* MnTi(BO3)2 (space group R-3): r²SCAN+U E_hull 4 meV per atom, ρ 3.82 g/cm3
* TiCoGe (space group P-62m): MS2 total magnetic moment per atom 0.33 μB per atom
* TiAl14 (space group P42/mnm): r2SCAN L* 91, colour parameter a* 1, b* coordinate in CIELAB colour space -1, chroma in the CIE L*a*b* colour space 1
* AgAuTeSe3 (space group P21/m), vacancy on the Ag sublattice (VAg): r²SCAN+rVV10 with HSE06 band edges charge-state transition level (0/-1) referenced to the VBM 0.02 eV, charge-state transition level (0/-1) under the CBM 0.21 eV
* PtCuAl (space group P-3m1), neutral vacancy on the Cu sublattice (VCu) (site 2 of 2), supercell of 36 atoms: r2SCAN mean density of states in a window of roughly ±0.4 eV centred on EF 0.321 states/eV per atom
* Na2LiRh3S6 (space group R-3): SOGGA volume 16.7 A^3/atom
* Ge(SeO3)2 (space group P21/c), vacancy on the O sublattice (VO), atomic position 4e: 0.28, 0.16, 0.98: r²SCAN with HSE06 band edges E_ZPL (electron capture, initial charge +1) 3.31 eV, relaxation energy E_rel (electron capture, initial charge +1) 1.08 eV, mean phonon energy Eph for capture of an electron by the +1 charge state 62 meV, classical ΔEb for nonradiative electron capture at charge +1 1.16 eV, emission peak energy for radiative electron capture in charge state +1 2.24 eV, PL band width W(300 K) for electron capture by the +1 state 0.67 eV
* Mg4ZnO5 (space group C2/m): r2SCAN elastic stiffness constant C44 133 GPa, elastic stiffness constant C55 120 GPa, elastic stiffness constant C66 99.6 GPa, elastic stiffness constant C15 9.2 GPa, elastic stiffness constant C25 18.4 GPa, elastic stiffness constant C35 -27.2 GPa
* CrRhIr (space group I4mm): r2SCAN interband ε2 at 0.5 eV 125, interband ε2 at 0.75 eV 86, interband ε2 at 1 eV 70, interband ε2 at 1.25 eV 61, interband ε2 at 1.5 eV 50, interband ε2 at 2 eV 37
* LaPdSb3 (space group Pbcm): r²SCAN+rVV10 volume 26.0 A^3/atom [experiment: volume = 25.63 Å³/atom (298 K, diffraction)]
* pyrite-type PtBi2 (space group Pa-3): r2SCAN formation energy per atom -0.27 eV/atom
* Cd7ZnTe8 (space group F-43m): r²SCAN+rVV10 specific heat c at T = 300 K 0.208 kJ/(kg K)